| compound | space group | functional | result | observed |
|---|---|---|---|---|
| Ag | Fm-3m | vdW-DF3-opt2 | isotropic shear modulus 30.9 GPa; polycrystalline Young's modulus E 84.6 GPa; effective isotropic Poisson ratio 0.367; elastic tensor component C11 128 GPa; elastic tensor component C12 95.3 GPa; elastic tensor component C13 95.3 GPa | shear modulus = 28 GPa (single crystal), Young's modulus = 76 GPa (fcc, 293 K), Poisson's ratio = 0.38 (fcc), C11 = 120 GPa (fcc, single crystal, 298 K), C12 = 93 GPa (single crystal, 300 K) |
| CdP₂Si chalcopyrite | - | optB86b-vdW | isotropic shear modulus 38.8 GPa; polycrystalline Young's modulus E 100 GPa; effective isotropic Poisson ratio 0.289; elastic tensor component C11 118 GPa; elastic tensor component C12 57.6 GPa; elastic tensor component C13 63.7 GPa | - |
| γ-Ni₂O₄Si | - | r2SCAN | isotropic shear modulus 108 GPa; polycrystalline Young's modulus E 279 GPa; effective isotropic Poisson ratio 0.297; elastic tensor component C11 380 GPa; elastic tensor component C12 155 GPa; elastic tensor component C13 155 GPa | shear modulus = 106 GPa (spinel, single crystal, 298 K), C11 = 366 GPa (single crystal, 293 K, Brillouin spectroscopy), C12 = 155 GPa (single crystal, 293 K, Brillouin spectroscopy); Ni2O4Si (olivine, Pnma): Poisson's ratio = 0.29 (single crystal, 298 K, Hill average of single-crystal constants, Brillouin scattering) |
| AlB2-type B₂Zr | P6/mmm | PBE0 | isotropic shear modulus 258 GPa; polycrystalline Young's modulus E 579 GPa; effective isotropic Poisson ratio 0.120; elastic tensor component C11 617 GPa; elastic tensor component C12 51.8 GPa; elastic tensor component C13 120 GPa | shear modulus = 225 GPa (298 K, common value for TiB2, B2Zr and HfB2), Young's modulus = 503 GPa (297 K), Poisson's ratio = 0.11 (polycrystal), C11 = 568 GPa (hexagonal), C12 = 57 GPa (hexagonal), C13 = 120.5 GPa (single crystal, 300 K) |
| B1 CrN | - | AM05 | isotropic shear modulus 181 GPa; polycrystalline Young's modulus E 447 GPa; effective isotropic Poisson ratio 0.233 | Young's modulus = 400 GPa (B1-NaCl); CrN (Fm-3m): Poisson's ratio = 0.22 (film) |
| spinel Ga₂O₄Zn | Fd3̄m | HSE06+D3 | isotropic shear modulus 89.7 GPa; polycrystalline Young's modulus E 235 GPa; effective isotropic Poisson ratio 0.309; elastic tensor component C11 281 GPa; elastic tensor component C12 168 GPa; elastic tensor component C13 168 GPa | Young's modulus = 227 GPa (polycrystal) |
| antifluorite Be₂C | - | optB86b-vdW | isotropic shear modulus 233 GPa; polycrystalline Young's modulus E 506 GPa; effective isotropic Poisson ratio 0.0844; elastic tensor component C11 575 GPa; elastic tensor component C12 16.7 GPa; elastic tensor component C13 16.7 GPa | Young's modulus = 314.4 GPa (CaF2 type), Poisson's ratio = 0.1 |
| orthorhombic OsB2 | Pmmn | vdW-DF3-opt2 | isotropic shear modulus 168 GPa; polycrystalline Young's modulus E 429 GPa; effective isotropic Poisson ratio 0.275; elastic tensor component C11 550 GPa; elastic tensor component C12 179 GPa; elastic tensor component C13 127 GPa | Young's modulus = 410 GPa (polycrystal, nanoindentation) |
| cubic Na₂S | - | r2SCAN | isotropic shear modulus 20.8 GPa; polycrystalline Young's modulus E 51.0 GPa; effective isotropic Poisson ratio 0.225; elastic tensor component C11 58.3 GPa; elastic tensor component C12 17.1 GPa; elastic tensor component C13 17.1 GPa | C11 = 81.4 GPa (antifluorite), C12 = 33.4 GPa (antifluorite) |
| AuIn2 | Fm-3m | SCAN | isotropic shear modulus 28.0 GPa; polycrystalline Young's modulus E 75.6 GPa; effective isotropic Poisson ratio 0.351; elastic tensor component C11 118 GPa; elastic tensor component C12 67.7 GPa; elastic tensor component C13 67.7 GPa | - |
| B1 CaO | - | RPBE | isotropic shear modulus 67.9 GPa; polycrystalline Young's modulus E 165 GPa; effective isotropic Poisson ratio 0.211; elastic tensor component C11 175 GPa; elastic tensor component C12 54.8 GPa; elastic tensor component C13 54.8 GPa | shear modulus = 81.2 GPa (cubic), Young's modulus = 200 GPa (ceramic), Poisson's ratio = 0.21 (isotropic average of measured elastic constants), C11 = 222 GPa (298 K), C12 = 59 GPa (NaCl type, single crystal, 298 K) |
| C54 TiSi2 | Fddd | rev-vdW-DF2 | isotropic shear modulus 113 GPa; polycrystalline Young's modulus E 268 GPa; effective isotropic Poisson ratio 0.187; elastic tensor component C11 309 GPa; elastic tensor component C12 28.0 GPa; elastic tensor component C13 84.5 GPa | shear modulus = 115 GPa, Young's modulus = 258.9 GPa (293 K), Poisson's ratio = 0.188 (single crystal, Hill average of Nakamura's measured elastic constants) |
| wurtzite InN | P63mc | PBEsol | isotropic shear modulus 54.2 GPa; polycrystalline Young's modulus E 143 GPa; effective isotropic Poisson ratio 0.324; elastic tensor component C11 215 GPa; elastic tensor component C12 107 GPa; elastic tensor component C13 88.9 GPa | C12 = 104 GPa (wurtzite, 300 K); InN (P63mc): C11 = 225 GPa (film, grazing-incidence inelastic x-ray scattering), C13 = 108 GPa (film, grazing-incidence inelastic x-ray scattering) |
| orthorhombic BrCuSe₃ | Pmna | r2SCAN | isotropic shear modulus 10.6 GPa; polycrystalline Young's modulus E 27.1 GPa; effective isotropic Poisson ratio 0.284; elastic tensor component C11 77.5 GPa; elastic tensor component C12 12.0 GPa; elastic tensor component C13 20.0 GPa | - |
| AlNTi₂ MAX phase | - | r²SCAN+D3 | isotropic shear modulus 135 GPa; polycrystalline Young's modulus E 322 GPa; effective isotropic Poisson ratio 0.191; elastic tensor component C11 351 GPa; elastic tensor component C12 74.8 GPa; elastic tensor component C13 97.5 GPa | shear modulus = 120 GPa (speed of sound), Young's modulus = 277 GPa (211 MAX phase), Poisson's ratio = 0.18 (MAX phase, hexagonal) |
| CrO₂Pd delafossite | - | optB88-vdW | isotropic shear modulus 64.3 GPa; polycrystalline Young's modulus E 172 GPa; effective isotropic Poisson ratio 0.336; elastic tensor component C11 224 GPa; elastic tensor component C12 99.3 GPa; elastic tensor component C13 138 GPa | - |